1. K₄Au₅Bi (C2/m): r²SCAN crystallographic density Dx 7.85 g/cm^3, energy relative to competing phases 53 meV/atom, cohesive energy 2.64 eV/atom, electronic DOS g(EF) 0.24 per eV per atom
2. zinc-blende CdTe (F-43m), at 1 GPa: PBEsol calculated energy band gap 0.7 eV [experiment: CdTe (F-43m) at ambient pressure: band gap = 1.44 eV]
3. B4 MgSe: r2SCAN+rVV10 atomic volume 26 A^3/atom
4. δ-MoN (P6₃mc), substitutional S on the N site (site 2 of 2), x_S = 4.17%: PBEsol DOS near EF (about ±0.4 eV) 0.407 states/eV per atom
5. K16O7(O2) (Immm): HSE06 calculated smallest direct gap 3.08 eV
6. Gd2BrCl3 (P3m1): r²SCAN crystallographic density Dx 4.88 g/cm^3, energy relative to competing phases 3 meV/atom, cohesive energy 4.47 eV/atom
7. cubic TaC, ε_biax = -0.8% in the (001) plane: PBEsol lowest optical phonon frequency at Γ (imaginary shown as negative) 547.6 cm-1, basal-plane ρe-ph at 300 K 13.37 μΩ·cm, phonon-limited resistivity along the c axis at 300 K 15.68 μΩ·cm, dimensionless electron–phonon coupling λel-ph 0.736, electronic MFP λe (T = 300 K) 5.037 nm [experiment: unstrained TaC (Fm-3m): electron–phonon coupling constant = 0.62; unstrained TaC (NaCl type, Fm-3m): resistivity = 30 μΩ cm; unstrained TaC (cubic (A1), Fm-3m): resistivity = 25 μΩ cm]
8. KNiFeF₆ (P4mm): r2SCAN+U fit to orders magnon band width W_mag (fit to spin configurations) 65 meV, Curie–Weiss temperature ΘCW from exchange parameters fitted to magnetic orderings -444 K, magnon speed from a fit to the energies of magnetic configurations 19.9 km s⁻¹, T_N^MF (total-energy mapping) 432 K
9. TlYS₂ (R3̄m), with the lattice vectors of KYS₂: PBEsol lowest optical phonon frequency at Γ (imaginary shown as negative) 52.71 cm-1
10. Mg₇(HPO₄)₄(PO₄)₂ (P1̄): r²SCAN crystallographic density Dx 2.97 g/cm^3, energy relative to competing phases -8 meV/atom, cohesive energy 5.24 eV/atom
11. BiSbTe₃ (R3m): r²SCAN electronic dielectric constant 29.68
12. fluorite CdF₂, under 10 GPa pressure: PET-OMAD-S (machine-learned potential) incompressibility 157 GPa [experiment: CdF2 (fluorite, Fm-3m) at ambient pressure: bulk modulus = 105.4 GPa (295 K, adiabatic, ultrasonic pulse)]
13. NbW2S4Se2 (Cm), sheet, 2 layers: PBE+D3(BJ) cleavage energy Ecl 0.6 J/m2
14. Cs₂KBiF₆ (I4/m): HSE06 calculated energy band gap 6.4 eV
15. PdNiGeSi (010) (P2₁/m), thickness t = 6.9 Å: r²SCAN WF 4.7 eV
16. Tl₂HgHfTe₄ (I4̄2m): HSE06 calculated smallest direct gap 1.69 eV
17. NbBeB (P63/mmc): r²SCAN total magnetic moment per atom 0.0 μ_B/atom
18. K₂UO₄ (I4/mmm): r2SCAN, of the electrons alone, at long wavelengths refr. index 1.887, birefringence 0.246
19. BaPbO3 (R3m): r²SCAN calculated energy band gap 0.0 eV
20. wurtzite GaN (P63mc), -1.6% biaxial strain in the (11-20) plane: PBEsol a 3.154 Å, unit-cell parameter c 5.103 Å, crystallographic density Dx 6.243 g/cm^3, average distance from each atom to its closest neighbor 1.930 Å, min. N–1NN distance 1.930 Å, d_max from N to its first coordination shell 1.937 Å [experiment: unstrained GaN (P63mc): a = 3.189, c = 5.186 Å (300 K), density = 6.15 g/cm³ (298 K)]
21. Ca2CoAlO5 (C2): r2SCAN+U crystallographic density Dx 3.87 g/cm^3, energy relative to competing phases 38 meV/atom
22. Sr₃Fe₂W₂O₁₂ (R3), element: Fe: r2SCAN, contact part Fermi contact hyperfine field at Fe 29.0 T
23. Ba2ScRuO6 (P4/mmm): r²SCAN atomic volume 14 A^3/atom
24. rock-salt CaTe (Fm-3m): GW (G0W0 from PBE) calculated energy band gap 2.8 eV [experiment: optical gap = 4.1 eV]